Simulation summary

PBEsol+DMFT run on Ru₇Ti (space group Fm3̄m) finished: electronic heat capacity coefficient γ = 24.272 mJ/(mol K²)
a learned potential, harmonic, on a structure that the potential relaxed and DFT didn't run on orthorhombic strontium bismuth tantalate (SrBi2Ta2O9) (space group Cmc2₁) finished: ratio of the lowest phonon gap's upper edge to its lower (1 if there is no gap) by a learned potential = 1, zero-point energy by a learned potential = 59.0 meV per atom, vibrational entropy at 298 K by a learned potential = 337 J/(mol K) [observed: standard entropy 339.2 J/(mol K) (298.15 K, low-temperature heat capacity)]
r2SCAN meta-GGA run on Zn₅Cu₄Ba₂ (space group C2/m) finished: energy above hull = 91 meV/atom, cohesive energy = 2.54 eV/atom, states at Fermi level = 0.43 per eV per atom, unenhanced Sommerfeld coefficient = 11.1 mJ/(mol K²), density = 6.38 g/cm³
r2SCAN meta-GGA run on Ta3VCr8 (space group P3m1) finished: energy above hull = 149 meV/atom, cohesive energy = 4.58 eV/atom, states at Fermi level = 0.83 per eV per atom, unenhanced Sommerfeld coefficient = 23.5 mJ/(mol K²), density = 10.46 g/cm³, formation energy with spin-orbit coupling = 0.118 eV/atom
DFT-LDA run on rock-salt lithium bromide (LiBr) (space group Fm3̄m) finished: mean linear thermal expansion coefficient at 300 K = 38.72 10⁻⁶/K, mean Grüneisen parameter at 300 K = 1.877, heat capacity at constant pressure at 300 K = 49.84 J/(mol K), entropy at 298.15 K = 69.14 J/(mol K) [observed: linear thermal expansion coefficient 50 10⁻⁶/K (NaCl type), Grüneisen parameter 1.7 (298.15 K, thermodynamic), heat capacity 48.91 J/(mol K) (298 K), standard entropy 74.06 J/(mol K) (B1, 298.15 K)]
r2SCAN meta-GGA run on PdBi finished: volume change on forming from the elements = -12.6 %, heat of formation = -59.0 kJ/mol, energy above competing phases = -14.8 kJ/mol, Young's modulus = 72.0 GPa, bulk modulus = 99 GPa, shear modulus = 26 GPa
DFT (PBEsol) run on Sc2RuCo (space group Fm-3m) finished: lowest optical phonon at the zone centre (negative if imaginary) = 172.2 cm⁻¹, mean linear thermal expansion coefficient at 300 K = 9.324 10⁻⁶/K, mean Grüneisen parameter at 300 K = 1.576, heat capacity at constant pressure at 300 K = 95.56 J/(mol K), entropy at 298.15 K = 119.28 J/(mol K)
r2SCAN meta-GGA run on type-d potassium copper fluoride (KCuF3) finished: isochoric heat capacity (50 K) = 28.0 J/(mol K), isochoric heat capacity (100 K) = 66.0 J/(mol K), isochoric heat capacity (200 K) = 99.0 J/(mol K), isochoric heat capacity (298 K) = 111.0 J/(mol K), isochoric heat capacity (600 K) = 121.0 J/(mol K), isochoric heat capacity (1000 K) = 123.5 J/(mol K)
r2SCAN+rVV10 run on RuAg₂NaBr₈ (space group P2/m) finished: energy above hull = 10 meV/atom, cohesive energy = 2.76 eV/atom, states at Fermi level = 0.47 per eV per atom, unenhanced Sommerfeld coefficient = 13.3 mJ/(mol K²), density = 5.05 g/cm³
r2SCAN meta-GGA run on Sn₂Ni₄MgY (space group R3̄m) finished: energy above hull = 80 meV/atom, cohesive energy = 4.19 eV/atom, states at Fermi level = 0.61 per eV per atom, unenhanced Sommerfeld coefficient = 11.60 mJ/(mol K²), density = 7.59 g/cm³, formation energy with spin-orbit coupling = -0.314 eV/atom
r2SCAN meta-GGA run on Lu₅Si₃ (space group P6₃/mcm) finished: energy above hull = 0.0 meV/atom, cohesive energy = 5.22 eV/atom, states at Fermi level = 0.46 per eV per atom, unenhanced Sommerfeld coefficient = 8.64 mJ/(mol K²), density = 8.95 g/cm³ [observed: density 8.884 g/cm³ (X-ray)]
r2SCAN meta-GGA run on Ir₂EuSi₂ (space group I4/mmm) finished: energy above hull = 0.0 meV/atom, cohesive energy = 6.21 eV/atom, states at Fermi level = 0.51 per eV per atom, unenhanced Sommerfeld coefficient = 6.05 mJ/(mol K²), density = 11.52 g/cm³, formation energy with spin-orbit coupling = -1.042 eV/atom [observed: Sommerfeld coefficient 33 mJ/(mol K²) (at low temperatures, from the heat capacity, on a single crystal)]
r2SCAN meta-GGA run on W5Si3-type Cr₅Si₃ finished: vibrational entropy (50 K) = 4.0 J/(mol K), vibrational entropy (100 K) = 32.0 J/(mol K), vibrational entropy (200 K) = 108.0 J/(mol K), vibrational entropy (298 K) = 171.2 J/(mol K), vibrational entropy (600 K) = 299.2 J/(mol K), vibrational entropy (1000 K) = 399.2 J/(mol K) [observed: standard entropy 43.42 cal/(mol K) (298 K)]
r2SCAN meta-GGA run on Sc6Co2Ir (space group Immm) finished: energy above hull = 56 meV/atom, cohesive energy = 4.91 eV/atom, states at Fermi level = 0.74 per eV per atom, unenhanced Sommerfeld coefficient = 15.75 mJ/(mol K²), density = 5.73 g/cm³, formation energy with spin-orbit coupling = -0.384 eV/atom
r2SCAN meta-GGA run on Ni₇HfP₂ (space group I4/mmm) finished: energy above hull = 44 meV/atom, cohesive energy = 5.09 eV/atom, states at Fermi level = 0.40 per eV per atom, unenhanced Sommerfeld coefficient = 9.3 mJ/(mol K²), density = 8.96 g/cm³, formation energy with spin-orbit coupling = -0.519 eV/atom
PBEsol+DMFT run on PtTiSe₃Te (space group Cm), at 1.5 GPa finished: electronic heat capacity coefficient γ = 2.466 mJ/(mol K²)
PBEsol+DMFT run on Ta2NbAu (space group P4/mmm) finished: electronic heat capacity coefficient γ = 8.096 mJ/(mol K²)
PBEsol+DMFT run on Fe₄YBaP₄ (space group P4/mmm), at 3 GPa finished: electronic heat capacity coefficient γ = 19.94 mJ/(mol K²)
PBEsol+DMFT run on AlCo₇ (space group Fm3̄m), +1.5% uniaxial strain along [001] finished: electronic heat capacity coefficient γ = 83.52 mJ/(mol K²)
r2SCAN+rVV10 run on CaSr₂Te₃ (space group Immm) finished: vibrational entropy (50 K) = 42.0 J/(mol K), vibrational entropy (100 K) = 111.6 J/(mol K), vibrational entropy (200 K) = 204.6 J/(mol K), vibrational entropy (298 K) = 262.2 J/(mol K), vibrational entropy (600 K) = 365.4 J/(mol K), vibrational entropy (1000 K) = 441.6 J/(mol K)
PBEsol+DMFT run on Ga₂Nb₅TiC₂ (space group Amm2) finished: electronic heat capacity coefficient γ = 12.79 mJ/(mol K²)
r2SCAN meta-GGA run on Al₅Cu₂Ce (space group Immm) finished: energy above hull = 0.0 meV/atom, cohesive energy = 4.11 eV/atom, states at Fermi level = 0.32 per eV per atom, unenhanced Sommerfeld coefficient = 6.00 mJ/(mol K²), density = 4.84 g/cm³
r2SCAN meta-GGA run on Mn₂La₂O₃Se₂ (space group I4/mmm) finished: vibrational entropy (50 K) = 31.5 J/(mol K), vibrational entropy (100 K) = 97.2 J/(mol K), vibrational entropy (200 K) = 204.3 J/(mol K), vibrational entropy (298 K) = 280.8 J/(mol K), vibrational entropy (600 K) = 429.3 J/(mol K), vibrational entropy (1000 K) = 541.8 J/(mol K)
r2SCAN meta-GGA run on GaNiPdHf (space group F4̄3m) finished: lowest optical phonon at the zone centre (negative if imaginary) = 90.82 cm⁻¹, mean linear thermal expansion coefficient at 300 K = 13.66 10⁻⁶/K, mean Grüneisen parameter at 300 K = 2.634, heat capacity at constant pressure at 300 K = 101.28 J/(mol K), entropy at 298.15 K = 166.32 J/(mol K)
PBEsol+DMFT run on nickel selenide (NiSe) (space group Fm3̄m) finished: electronic heat capacity coefficient γ = 4.728 mJ/(mol K²)
r2SCAN meta-GGA run on beta-zinc metaphosphate (ZnP2O6) finished: isochoric heat capacity (50 K) = 30.6 J/(mol K), isochoric heat capacity (100 K) = 63.9 J/(mol K), isochoric heat capacity (200 K) = 111.6 J/(mol K), isochoric heat capacity (298 K) = 142.2 J/(mol K), isochoric heat capacity (600 K) = 189.9 J/(mol K), isochoric heat capacity (1000 K) = 209.7 J/(mol K)
r2SCAN+rVV10 run on NbAsSe5 (space group P21/m) finished: energy above hull = 28 meV/atom, cohesive energy = 3.82 eV/atom, states at Fermi level = 0.28 per eV per atom, unenhanced Sommerfeld coefficient = 4.62 mJ/(mol K²), density = 5.83 g/cm³
PBEsol+DMFT run on CoRuAs (space group F-43m) finished: electronic heat capacity coefficient γ = 16.248 mJ/(mol K²)
r2SCAN meta-GGA run on Rh₂Ta₄N (space group Fd3̄m) finished: energy above hull = 17 meV/atom, cohesive energy = 7.51 eV/atom, states at Fermi level = 0.62 per eV per atom, unenhanced Sommerfeld coefficient = 10.22 mJ/(mol K²), density = 15.1 g/cm³, formation energy with spin-orbit coupling = -0.735 eV/atom
r2SCAN meta-GGA run on Ir₃RhLa₂Ge₄ (space group P4̄m2) finished: energy above hull = 0.0 meV/atom, cohesive energy = 5.92 eV/atom, states at Fermi level = 0.53 per eV per atom, unenhanced Sommerfeld coefficient = 12.6 mJ/(mol K²), density = 11.08 g/cm³, formation energy with spin-orbit coupling = -0.892 eV/atom
PBEsol+DMFT run on V (space group Im-3m), +1.5% uniaxial strain along [111] finished: electronic heat capacity coefficient γ = 5.580 mJ/(mol K²) [observed: unstrained V (Im-3m): Sommerfeld coefficient 9.82 mJ/(mol K²)]
r2SCAN meta-GGA run on ZrZnIn (space group Cmmm) finished: cohesive energy = 3.55 eV/atom, states at Fermi level = 0.41 per eV per atom, unenhanced Sommerfeld coefficient = 2.88 mJ/(mol K²), density = 7.67 g/cm³